Computed values

Pb₄SnS₄Se [R-3m] / r2SCAN / min. optical phonon freq. at Γ (imag. as negative): -43.49 cm⁻¹
CsNaTl2I4 [P2/m] / r2SCAN+rVV10 / E_hull: 69 meV atom⁻¹ / E_coh: 2.67 eV atom⁻¹ / density ρ: 5.08 g/cm³ / formation enthalpy with spin-orbit coupling: -1.062 eV atom⁻¹
TlScSn₂Cl₈ [P-1], 119Sn Mössbauer spectrum / r2SCAN+rVV10 / Sn IS vs. CaSnO₃ or SnO₂: 3.98 mm/s / Mössbauer quadrupole splitting of tin: 1.21 mm/s / principal EFG component V_zz at the Sn site: -14.3 ×10²¹ V/m² / η_Q(Sn): 0.41
LaPt₅ [P6/mmm] / PBEsol + spin-orbit coupling / plasma energy ħω_p: 4.1 eV / Fermi velocity v_F (rms): 0.41 ×10⁶ m/s / Fermi-level density of states g(E_F) summed over spin: 0.70 per eV per atom / dimensionless electron–phonon coupling (EPC) strength λ: 0.43 / electron-phonon coupling parameter for transport: 0.44 / phonon energy at which the cumulative transport electron-phonon coupling reaches half its total: 9.7 meV
Heusler Cu₂ZrIn / r2SCAN / 5p orbital population per In atom (occupied states): 2.8 / E_F-referenced center of mass of the occupied In 5p partial DOS: -3.47 eV
Ba₃Te₂S [P-3m1] / r2SCAN + spin-orbit coupling / Seebeck coefficient along a at zero doping and T = 900 K: -417 μV K⁻¹ / Seebeck tensor component S_cc at 900 K without doping: -798 μV K⁻¹
C₁₄H₂₂Cl₂Cu₂N₄O₂ [P-1], at 4 GPa / rVV10 / average volume per atom: 8.0 Å^3/atom [expt.: C14H22Cl2Cu2N4O2 (P-1) at ambient pressure: volume 9.98 Å³/atom (293 K, diffraction)]
Pt2Si [I4/mmm] / r2SCAN / (ρλ)_ab: 17.30 10⁻¹⁶ Ω m² / product of resistivity and electron mean free path along the c direction: 6.379 10⁻¹⁶ Ω m²
Ba₂Zn₃In₄Ga [P-4m2] / r2SCAN / hyperbolic spectral bandwidth Δ(ħω): 0.00 eV / mean ε2 over 800–2500 nm (interband only, no Drude term): 24
cubic rubidium cadmium fluoride / r2SCAN / average volume per atom: 17.2 Å^3/atom
AlVF₅ [Immm] / r2SCAN+U / effective density of states at the valence band edge at room temperature: 1.2e+21 cm⁻³ / spacing between the uppermost valence band and the next one of like spin: 0.06 eV
HfZrC₂ [P-3m1] / MACE-MPA-0 (machine-learned potential) / formation energy per atom: -0.87 eV atom⁻¹